Within r2SCAN+D3(BJ), Y6MoO12 (R-3) (+3% uniaxial strain along [11-20], other dimensions held) is found to have a calculated Eg^dir of 2.726 eV. Within r2SCAN+rVV10, Na2Pb3Br8(10-17) (R-3m) is found to have a surface energy of 0.24 J m-2. Within r2SCAN+D3(BJ)-ATM, LaOBr (P4/nmm) (at 0.5 GPa) is found to have an average volume per atom of 21.2 Å3/atom. Experiment gives LaOBr (P4/nmm) at ambient pressure a volume of 21.07 Å³/atom (diffraction). La6CuAl (I4/mmm) was studied in r2SCAN, where its La 5d contribution to N(EF) in states per eV per La atom equals 1.00, its La 4f contribution to N(EF) in states per eV per La atom equals 0.11, its Cu 3d contribution to N(EF) in states per eV per Cu atom equals 0.18 and its Al 3p contribution to N(EF) in states per eV per Al atom equals 0.45.